DFT results

3C-SiC in No. 216, at 8 GPa by DFT (PBEsol) -> G_VRH 193.3 GPa, polycrystalline Young's modulus (Hill) 461.9 GPa, C11 421.0 GPa, C12 168.1 GPa, C44 256.9 GPa; vs lab value: SiC (cubic, F-43m) at ambient pressure: C11 = 390 GPa; SiC (zinc blende (3C, beta), F-43m) at ambient pressure: shear modulus = 192 GPa (quoted earlier experiment); SiC (β, F-43m) at ambient pressure: Young's modulus = 400 GPa (ceramic), C12 = 142 GPa (single crystal, 298 K), C44 = 256 GPa (single crystal, 298 K)
TlBiTe2 in No. 166 by DFT (PBEsol) -> G_VRH 20.94 GPa, polycrystalline Young's modulus (Hill) 52.39 GPa, C11 68.77 GPa, C12 16.98 GPa, C13 26.09 GPa
ScAl2N3 in No. 119, uniaxial strain ε = -1% along [110] by DFT (PBEsol) -> G_VRH 68.78 GPa, polycrystalline Young's modulus (Hill) 183.1 GPa, strain energy 0.417 meV per atom, σ (uniaxial, tension positive) -1.098 GPa, polycrystalline Poisson's ratio ν (Hill average) 0.331
chalcopyrite AgInSe2 by DFT (PBEsol) -> G_VRH 14.30 GPa, polycrystalline Young's modulus (Hill) 39.42 GPa, C11 65.60 GPa, C12 48.73 GPa, C13 48.32 GPa, C33 64.54 GPa
zinc-blende AlAs, uniaxial strain ε = +2.25% along [111] by DFT (PBEsol) -> G_VRH 39.38 GPa, polycrystalline Young's modulus (Hill) 99.05 GPa, strain energy 4.419 meV per atom, σ (uniaxial, tension positive) 2.774 GPa, polycrystalline Poisson's ratio ν (Hill average) 0.258; vs lab value: unstrained AlAs (F-43m): shear modulus = 44 GPa, Young's modulus = 116 GPa; unstrained AlAs (zincblende, F-43m): Poisson's ratio = 0.26
CuAu-ordered InGaP2, (001)-plane biaxial strain: -1.5% by DFT (PBEsol) -> G_VRH 40.48 GPa, polycrystalline Young's modulus (Hill) 104.1 GPa, C11 144.6 GPa, C12 34.50 GPa, C13 61.13 GPa
AlB3N4 in No. 215, shear strain of +3.38% between the [110] and [001] directions by DFT (PBEsol) -> G_VRH 242.8 GPa, polycrystalline Young's modulus (Hill) 579.2 GPa, strain energy 7.340 meV per atom, tangential stress 9.974 GPa, polycrystalline Poisson's ratio ν (Hill average) 0.193
antifluorite Li2Te, at 4.5 GPa by DFT (PBEsol) -> G_VRH 21.24 GPa, polycrystalline Young's modulus (Hill) 54.87 GPa, C11 65.55 GPa, C12 33.05 GPa, C44 25.42 GPa
ScInN2 in R-3m by MACE-MPA-0 (machine-learned potential) -> G_VRH 93.91 GPa, polycrystalline Young's modulus (Hill) 235.2 GPa, C11 338.1 GPa, C12 111.2 GPa, C13 72.21 GPa, C33 257.4 GPa
HfGeSi2O8 in Cmm2 by SevenNet-0+D3(BJ) (machine-learned potential) -> G_VRH 132.4 GPa, polycrystalline Young's modulus (Hill) 338.0 GPa
CuNiAl3 in P3m1 by PET-OMat-S (machine-learned potential) -> G_VRH 78.50 GPa, polycrystalline Young's modulus (Hill) 193.3 GPa, C11 221.8 GPa, C12 77.10 GPa, C13 51.64 GPa, C33 274.4 GPa
AgPt in No. 123 by PET-OMAD-S (machine-learned potential) -> G_VRH 57.24 GPa, polycrystalline Young's modulus (Hill) 155.3 GPa, maximum zone-centre phonon frequency ω_max of the modelled cell 196.3 cm^-1, polycrystalline Poisson's ratio ν (Hill average) 0.357, polycrystalline P-wave velocity 4.003 km/s, speed of sound (shear waves, polycrystal) 1.887 km/s